La4Ti3O12 (space group #148) by HISS => calculated largest spacing between adjacent energy levels near the Fermi level 5.310 eV, calculated gap between the highest occupied and lowest unoccupied levels 5.310 eV; vs experiment: band gap 3.95 eV (powder, diffuse reflectance onset)
MgV2O6 (001)/cubic C (111) stack by r2SCAN+rVV10 => shortest nearest-neighbor distance across the interface 1.40 Å
CaTaF7 (space group #11) by HSE06 => calculated band gap 7.78 eV
BaNi10P6 (space group #64) by r²SCAN => crystal density 6.74 g/cm³